Calculated properties

hexagonal CoLi2N in P6/mmm by r2SCAN → calculated band gap Eg 0.0 eV
cubic niobium carbide by r2SCAN → volume 11 Å3/atom [experimental value: volume 11.16 Å³/atom (diffraction)]
Mn2TlAsTe in P4mm by r2SCAN → magnetization M 0.0 μ_B/atom
rocksalt cesium chloride by PBEsol → volume 41 Å3/atom [experimental value: volume 43.24 Å³/atom (diffraction)]
orthorhombic BCo2Si2Ta3 in Cmcm by PBE → ρ_calc 11.59 g/cm^3, energy relative to competing phases 171 meV/atom, atomization energy per atom 6.80 eV per atom, D(EF) 0.40 per eV per atom
orthorhombic Cr3O8Os in Pmmm, double counting: following, kelvin: 600 by PBEsol+DMFT at 600 K, paramagnetic → charge gap of the paramagnetic DMFT solution 0.0 eV, largest long-time local moment (z component, paramagnetic DMFT) 2.8 μ_B, largest DMFT instantaneous local moment m_inst along the spin quantisation axis 3.05 μ_B
monoclinic HgLi2Se2 in C2/m by r2SCAN+rVV10 → magnetization M 0.0 μ_B/atom
YB6 in Pm-3m, at 7.5 GPa by PBEsol → density of electronic states g(E) within roughly 0.2 eV on either side of the Fermi level 0.117 states/eV per atom
Rb2PaTaSe6 in Fm-3m by r2SCAN+rVV10 → ρ_calc 5.95 g/cm^3, energy relative to competing phases 82 meV/atom, atomization energy per atom 4.55 eV per atom
tetragonal CaCs2SiTe4 in I-42m by DD-r2SCANH with spin-orbit coupling → calculated band gap Eg 2.8 eV
cubic Ir2MgSe4 in Fd-3m, hydrogen at an interstitial site (H_i) by the study of a defect (r2SCAN, against HSE06's band edges) → defect formation enthalpy at mid-gap EF under the growth conditions most favourable to the defect 1.90 eV
hexagonal CsCrBr3 (cesium chromium tribromide) in P63/mmc by r2SCAN+rVV10 → volume 30 Å3/atom [experimental value: CsCrBr3 (P63mc): volume 32.44 Å³/atom (diffraction)]
K3NaNi2As4 in Pmmn by HSE06 → calculated direct band gap 1.38 eV
tetragonal Mg3O4Zn in I4/mmm by PBEsol → lattice parameter along the a axis 4.226 angstrom, c lattice constant 8.466 angstrom, ρ_calc 4.444 g/cm^3, mean nearest-neighbour (NN) spacing 2.101 angstrom, min. O–1NN distance 2.082 angstrom, longest O–X distance (X = first-shell neighbor) 2.151 angstrom
monoclinic CsCuO2 in C2/c, NSP calculation by r2SCAN+U → formation energy -1.2 eV per atom
NaBiO2 in P-3m1 by r2SCAN → ρ_calc 6.05 g/cm^3, energy relative to competing phases 150 meV/atom, atomization energy per atom 3.59 eV per atom